Calculated properties

Compound	Space group	Case	Functional	Result	experimental value
Mg2AgAlTe4	I-42m	Cd substituting for Al, 1 in 5	r2SCAN meta-GGA	lattice constant a 6.443 Å; lattice constant c 12.54 Å; mean distance from the doped site to its 4 nearest neighbours 2.815 Å; change in volume per atom 0.890 %	-
LiFeO3	R-3	-	HSE06 hybrid DFT	lattice constant a 4.808 Å; lattice constant c 13.97 Å; density 3.945 g/cm³; mean distance to the nearest neighbour 1.848 Å	-
magnesium metagermanate	R3, No. 146	(0001) biaxial strain, ε = -3.6%	HSE06 hybrid DFT	lattice constant a 4.796 Å; lattice constant c 27.08 Å; density 5.352 g/cm³; mean distance to the nearest neighbour 1.873 Å; shortest distance from O to its first shell of neighbours 1.832 Å; longest distance from O to its first shell of neighbours 2.108 Å	unstrained MgGeO3 (ilmenite, R-3): density = 4.97 g/cm³
AsSeI	P2_1/c, No. 14	-	r2SCAN0	lattice constant a 9.231 Å; lattice constant b 4.459 Å; lattice constant c 13.086 Å; cell angle β 131.40 degrees	-
NbRuCo4	F-43m, No. 216	-	DFT (PBEsol)	lattice constant a 6.593 Å; density 9.958 g/cm³; mean distance to the nearest neighbour 2.458 Å	-
rhombohedral silver bismuth diselenide	R-3m, No. 166	-	HSE06 hybrid DFT	lattice constant a 4.163 Å; lattice constant c 19.88 Å; density 7.927 g/cm³; mean distance to the nearest neighbour 2.907 Å; shortest distance from Ag to its first shell of neighbours 2.894 Å; longest distance from Ag to its first shell of neighbours 2.894 Å	a = 4.165, c = 19.793 Å (diffraction); AgBiSe2 (P-3m1): density = 7.95 g/cm³ (300 K, X-ray density)
diopside (calcium magnesium disilicate)	C2/c, No. 15	-	BEEF-vdW	lattice constant a 9.900 Å; lattice constant b 9.045 Å; lattice constant c 5.327 Å; cell angle β 106.18 degrees	a = 9.747, b = 8.932, c = 5.249 Å (powder XRD, on the paper's own axes)
HfAu3	Pmmn	-	HSEsol	lattice constant a 4.802 Å; lattice constant b 5.973 Å; lattice constant c 4.877 Å	-
NbMoSe4	P-3m1, No. 164	-	r2SCAN+D3(BJ)	lattice constant a 3.380 Å; lattice constant c 25.80 Å; density 6.570 g/cm³; mean distance to the nearest neighbour 2.561 Å; shortest distance from Mo to its first shell of neighbours 2.542 Å; longest distance from Mo to its first shell of neighbours 2.543 Å	-
6H-Ba4Ta2O9	P6_3/m, No. 176	Y substitutional on Ba (Y_Ba) (site 2 of 3), 1 in every 8 substituted	r2SCAN meta-GGA	lattice constant a 6.063 Å; lattice constant c 15.62 Å; mean distance from the doped site to its 6 nearest neighbours 2.244 Å; change in volume per atom -6.461 %	-
CaAl2Si2O7(OH)2·H2O	Cmcm	-	DFT (PBE)	lattice constant a 5.898 Å; lattice constant b 8.928 Å; lattice constant c 13.246 Å	a = 5.854, b = 8.797, c = 13.139 Å (diffraction, on the paper's own axes)
indium orthotantalate	Cmcm, No. 63	(001) biaxial strain, ε = -1.6%	HSE06 hybrid DFT	lattice constant a 5.891 Å; lattice constant b 8.789 Å; lattice constant c 6.799 Å; density 6.788 g/cm³; mean distance to the nearest neighbour 1.878 Å; shortest distance from Ta to its first shell of neighbours 1.804 Å	-
InAlPAs	R3m, No. 160	-	r2SCAN meta-GGA	lattice constant a 4.096 Å; lattice constant c 20.02 Å; density 4.243 g/cm³; mean distance to the nearest neighbour 2.433 Å; shortest distance from P to its first shell of neighbours 2.356 Å; longest distance from P to its first shell of neighbours 2.532 Å	-
Gd5Se2O10Br3	C2/m, No. 12	Sb substitutional on Se (Sb_Se), 1 in every 4 substituted	DFT (PBEsol)	lattice constant a 12.30 Å; lattice constant b 5.477 Å; lattice constant c 10.09 Å; mean distance from the doped site to its 3 nearest neighbours 1.968 Å; change in volume per atom 0.843 %	-
Sn6S5	C2/m, No. 12	-	r2SCAN meta-GGA	lattice constant a 7.063 Å; lattice constant b 12.85 Å; lattice constant c 6.586 Å; density 5.243 g/cm³; mean distance to the nearest neighbour 2.663 Å; β of the conventional cell 112.4 °	-
La3Ni	Pnma	-	vdW-DF-cx	lattice constant a 7.031 Å; lattice constant b 10.001 Å; lattice constant c 6.466 Å	-
hcp Ca	P63/mmc	-	r2SCAN meta-GGA	lattice constant a 3.945 Å; lattice constant c 6.463 Å; density 1.528 g/cm³; mean distance to the nearest neighbour 3.945 Å; mean distance from Ca to its 12 nearest neighbours 3.949 Å	a = 3.98, c = 6.52 Å (hcp, above 450 C); Ca (fc cubic, Fm-3m): density = 1.55 g/cm³ (293 K)
Cs2Ba3Cu2Sb2S10	P-1, No. 2	Ge substitutional on Sb (Ge_Sb), 1 in every 4 substituted	r2SCAN meta-GGA	lattice constant a 7.470 Å; lattice constant b 8.975 Å; lattice constant c 9.442 Å; mean distance from the doped site to its 3 nearest neighbours 2.315 Å; change in volume per atom -0.203 %	-
Mg2CdI6	C2/m, No. 12	-	HSE06+D3	lattice constant a 18.67 Å; lattice constant b 4.194 Å; lattice constant c 8.615 Å; density 4.708 g/cm³; mean distance to the nearest neighbour 2.927 Å; β of the conventional cell 105.3 °	-
NaAlSi	P4/nmm, No. 129	-	r2SCAN meta-GGA	lattice constant a 4.107 Å; lattice constant c 7.312 Å; density 2.102 g/cm³; mean distance to the nearest neighbour 2.742 Å	a = 4.125, c = 7.368 Å (tetragonal anti-PbFCl type, single crystal, single-crystal X-ray diffraction)
Ta2Co	I4/mcm, No. 140	(110) biaxial strain, ε = -2%	r2SCAN meta-GGA	lattice constant a 6.089 Å; lattice constant c 4.866 Å; density 15.51 g/cm³; mean distance to the nearest neighbour 2.537 Å; shortest distance from Co to its first shell of neighbours 2.433 Å; longest distance from Co to its first shell of neighbours 2.620 Å	unstrained Ta2Co (I4/mcm): a = 6.116, c = 4.969 Å (diffraction)
Rb2AuCl	R-3m, No. 166	-	HSE06 hybrid DFT	lattice constant a 4.836 Å; lattice constant c 24.24 Å; density 4.093 g/cm³; mean distance to the nearest neighbour 3.405 Å; shortest distance between two atoms 3.362 Å	-
antifluorite dipotassium selenide	-	-	revTPSS	lattice constant a 7.730 Å	a = 7.676 Å (antifluorite)
Pb3SnSTe3	R3m, No. 160	+1% [0001] uniaxial strain	HSE06 hybrid DFT	lattice constant a 4.467 Å; lattice constant c 44.49 Å; density 7.484 g/cm³; mean distance to the nearest neighbour 3.095 Å; shortest distance from Te to its first shell of neighbours 3.105 Å; longest distance from Te to its first shell of neighbours 3.343 Å	-